{"compound": "Nb₃Ge₂Sn", "space_group": "#156", "method": "PET-OMat-S (machine-learned potential)", "E_form [eV/atom]": 0.41}
{"compound": "AgCuZrTe₃ (silver copper zirconium telluride)", "space_group": "#12", "system": "conduction-band electrons", "method": "r²SCAN + spin-orbit coupling", "remark": "The undoped crystal's own electrons and holes change the coefficient by 10 μV/K or more up to 10¹⁸ per cm³ at 300 K, up to 10¹⁹ at 600 K and up to 10²⁰ at 900 K, and the second set's often at heavier doping and lower temperature too. Those values, of which some even have their sign reversed, hang on the gap, and on giving electrons and holes the same relaxation time. r2SCAN usually makes a gap too narrow. HSE06 gives these bands a gap of 0.54 eV", "Seebeck coefficient S at T = 300 K and doping concentration 1e+18 cm⁻³ [μV K⁻¹]": -526, "Seebeck coefficient S at T = 300 K and doping concentration 1e+19 cm⁻³ [μV K⁻¹]": -390, "Seebeck coefficient S at T = 300 K and doping concentration 1e+20 cm⁻³ [μV K⁻¹]": -190, "Seebeck coefficient S at T = 300 K and doping concentration 1e+21 cm⁻³ [μV K⁻¹]": -21}
{"compound": "Cs-Au-Ga compound CsAu₅Ga₈", "space_group": "#123", "method": "r²SCAN+rVV10", "magnetization M [μB/atom]": 0.00}
{"compound": "Mg₂SiO₄", "space_group": "#74", "method": "DFT-r2SCAN", "E_form [eV/atom]": -2.92, "experiment": "Mg2SiO4 (Pnma): formation enthalpy = -2177 kJ/mol, or -3.223 eV/atom (298 K, Kubaschewski's thermochemical tables)"}
{"compound": "Sr-Pt-Ag-In compound Sr₂PtAgIn₄", "space_group": "#38", "method": "DFT-r2SCAN", "small-sphere absorption in water over the 400–700 nm range [μm²/μm³]": 17, "small-sphere absorption in water over the 700–1350 nm range [μm²/μm³]": 6.3}
{"compound": "GeCl₄", "space_group": "#121", "method": "DFT (LDA)", "frequency of the lowest Γ-point optical mode (negative values denote imaginary frequencies) [1/cm]": 65.32}
{"compound": "Y₂ScPdO (yttrium scandium palladium oxide)", "space_group": "#123", "method": "DFT-r2SCAN", "E_form [eV/atom]": -1.57}
{"compound": "Ba5(PO4)3Cl", "space_group": "P63/m", "method": "DFT-r2SCAN", "shear modulus [GPa]": 32.2, "Young's modulus of elasticity [GPa]": 83.3, "Poisson ratio": 0.29, "ρ [g/cm^3]": 4.75, "bulk modulus [GPa]": 66.2, "universal elastic anisotropy index": 0.05, "experiment": "density = 4.83 g/cm³ (alforsite, apatite type)"}
{"compound": "Sn₂OF₅", "space_group": "#12", "method": "DFT-r2SCAN", "E_form [eV/atom]": -2.49}
{"compound": "Cr-Rh-Pd compound Cr₂Rh₉Pd", "space_group": "#123", "method": "DFT-r2SCAN", "Cr-3d N(EF) per eV per Cr atom": 0.71, "Rh-4d N(EF) per eV per Rh atom": 0.89, "Pd-4d N(EF) per eV per Pd atom": 0.54}
{"compound": "In3Ga4Sb3As4", "space_group": "R3m", "system": "at 1.5 GPa", "method": "DFT-r2SCAN", "a-axis length [angstrom]": 4.247, "c-axis lattice parameter [angstrom]": 73.11, "ρ [g/cm^3]": 5.620, "avg. NN distance rNN [angstrom]": 2.548, "shortest In nearest-neighbour distance [angstrom]": 2.608, "maximum distance from In to its first-shell neighbors [angstrom]": 2.816}
{"compound": "BaPd₄B (barium palladium boride)", "space_group": "#62", "method": "DFT-r2SCAN", "Bader partial charge averaged over Ba sites [e]": 1.26, "Bader partial charge averaged over Pd sites [e]": -0.36, "Bader partial charge averaged over B sites [e]": 0.18}
{"compound": "Sr6Bi2PN", "space_group": "P21/c", "method": "r²SCAN shifted to the HSE06 gap + spin-orbit coupling", "theoretical absorption onset relative to the band gap [eV]": 0.00, "direct absorption onset at α = 10 μm⁻¹ [eV]": 1.89, "linear absorption coefficient (direct transitions, 589 nm) [per μm]": 17, "ideal solar conversion efficiency of a 0.5 micron thick PV cell without phonon-assisted absorption [%]": 25.2}
{"compound": "CsYCdF₆ (cesium yttrium cadmium fluoride)", "space_group": "#74", "method": "DFT-r2SCAN", "hole effective mass along a [m0]": 1.0, "hole mass parallel to the c-axis [m0]": 15, "b-axis hole mass mh,b [m0]": 24}
{"compound": "YB6", "space_group": "Pm-3m", "method": "DFT-r2SCAN", "volume per atom [A^3/atom]": 9.8}
{"compound": "LaPd2GaGe", "space_group": "P4/nmm", "method": "DFT-r2SCAN", "4p orbital population per Ge atom (occupied states)": 2.8, "occupied Ge 4p band centre relative to EF [eV]": -3.02}
{"compound": "YNi3ZnAl", "space_group": "P2/m", "method": "DFT-r2SCAN", "remark": "metallic, and in good metals electrons carry most of the heat", "electronic heat conductivity λe at 300 K by the Wiedemann–Franz–Lorenz law [W/(m K)]": 53, "bulk/shear modulus ratio": 2.07, "longitudinal speed of sound [km/s]": 5.69, "transverse sound velocity [km/s]": 3.09, "mean acoustic wave velocity [km/s]": 3.44, "Debye temp. [K]": 420, "minimal lattice thermal conductivity (k_min) [W/(m K)]": 1.1}
{"compound": "Zr₄Rh₇Si₆ (zirconium rhodium silicide)", "space_group": "#229", "method": "DFT-r2SCAN", "theoretical band gap [eV]": 0.00}
{"compound": "La₂Se₂S", "space_group": "#166", "method": "HSE06+D3(BJ)", "theoretical band gap [eV]": 2.54}
{"compound": "MgMn₂Fe₂(PO₄)₄", "space_group": "#1", "method": "r²SCAN+U", "largest spin magnetic moment in an atom-centered sphere [μ_B]": 4.09}
{"compound": "RbPdU2S4", "space_group": "Cmcm", "method": "DFT-HSE06", "theoretical band gap [eV]": 0.00}
{"compound": "K₂TeO₃", "space_group": "#147", "system": "vanadium replacing Te", "method": "DFT-HSE06", "trap level Et − Ev (+1/-1) [eV]": 3.01, "trap depth Ec − Et (+1/-1) [eV]": 1.74}
{"compound": "orthorhombic AgCNS", "space_group": "Pnnm", "method": "DFT-r2SCAN", "theoretical band gap [eV]": 2.74, "experiment": "AgCNS (C2/c): band gap = 3.4 eV (powder, nanostructure, diffuse reflectance)"}
{"compound": "beta-MoB", "space_group": "#63", "method": "DFT-HSE06", "frequency of the lowest Γ-point optical mode (negative values denote imaginary frequencies) [1/cm]": 205.5}